Simulation summary

1. Rb2AuGaH6 in Cm, no. 8: r²SCAN V/N 18.2 Å³ per atom
2. TiRuCoGa in F-43m, no. 216, pressurized to 2 GPa: BEEF-vdW V/N 13.2 Å³ per atom
3. sphalerite-type CdSe: OFR2 V/N 28.2 Å³ per atom [measured: CdSe (P63mc): volume 28.05 Å³/atom (diffraction)]
4. AgTaO3 in R-3c, no. 167: r²SCAN V/N 12.1 Å³ per atom [measured: AgTaO3 (R3c): volume 12.10 Å³/atom (diffraction)]
5. Hf2ZrIr2In3 in Amm2: r²SCAN V/N 19.9 Å³ per atom
6. CdGeN2 in R-3m: PBEsol V/N 16.0 Å³ per atom
7. Fe4CoGa2 in R-3m: r²SCAN V/N 12.1 Å³ per atom
8. Mn2Sn in P63/mmc, no. 194: r²SCAN V/N 17.8 Å³ per atom [measured: volume 15.48 Å³/atom (diffraction)]
9. 1T-TiTe2 in P-3m1, no. 164, uniaxial [11-20] strain of +1%: r2SCAN+D3(BJ) V/N 27.1 Å³ per atom [measured: unstrained TiTe2 (P-3m1): volume 26.76 Å³/atom (diffraction)]
10. Cr2(PO4)3 in R-3c: r2SCAN+U V/N 12.5 Å³ per atom
11. SrCl2 in Pnma: r2SCAN+D3(BJ) V/N 29.5 Å³ per atom [measured: SrCl2 (Fm-3m): volume 28.23 Å³/atom (diffraction)]
12. C20H24CoN14O4 in P-1, no. 2: r2SCAN+rVV10 V/N 9.3 Å³ per atom
13. C10H8CdCl2N2 in C2/c, no. 15: r2SCAN+rVV10 V/N 11.3 Å³ per atom [measured: volume 11.91 Å³/atom (293 K, diffraction)]
14. Ir3PtSn8 in Pm-3m, no. 221: r2SCAN+SOC V/N 21.6 Å³ per atom
15. BaZnGa2Al in I-4m2, no. 119: LDA V/N 20.9 Å³ per atom
16. Mn2In2Ge in P-3m1, no. 164: r²SCAN V/N 19.4 Å³ per atom
17. NbSn2 in I4/mcm, no. 140: r²SCAN V/N 22.5 Å³ per atom [measured: NbSn2 (Fddd): volume 22.12 Å³/atom (diffraction)]
18. In3Al4As6Sb in Imm2, no. 44: r²SCAN V/N 26.0 Å³ per atom
19. Sr2FeO3H in Immm, no. 71: PBEsol (remark: doubtful) V/N 12.0 Å³ per atom
20. YAl2 in P6/mmm, no. 191, (0001) biaxial strain, ε = -1%: PBEsol V/N 20.3 Å³ per atom
21. CaY2CBi in P4/mmm: r²SCAN V/N 24.1 Å³ per atom
22. CoPd2 in Cmcm: EAM (force field) V/N 13.7 Å³ per atom
23. KLiO2 in P63/mmc: PBEsol V/N 12.7 Å³ per atom
24. CdY2PbO6 in R3, no. 146: r2SCAN+rVV10 V/N 14.2 Å³ per atom
25. UHf3C4 in P4/nmm, no. 129: PBEsol V/N 12.8 Å³ per atom
26. Ti8Rh3Pd in P4/mmm, no. 123: r²SCAN V/N 15.4 Å³ per atom
27. KCeAgTe4 in Pmmn, no. 59: r2SCAN+rVV10 V/N 30.6 Å³ per atom
28. Y2Ir5Zn5 in Pmmm, no. 47: r²SCAN V/N 16.6 Å³ per atom
29. TiBrClI2 in Cmmm, no. 65, m/n superlattice, m = 2, n = 2: PET-OMat-S+D3(BJ) (machine-learned potential) V/N 30.5 Å³ per atom
30. L12 TaCo3: rev-vdW-DF2 V/N 11.8 Å³ per atom [measured: volume 12.36 Å³/atom (diffraction)]
31. Rh4Co2Al3Pt3 in Cmmm, no. 65, m/n superlattice, m = 2, n = 2: PBEsol V/N 13.3 Å³ per atom
32. YZrZnCd in I4/mmm: PBEsol V/N 21.3 Å³ per atom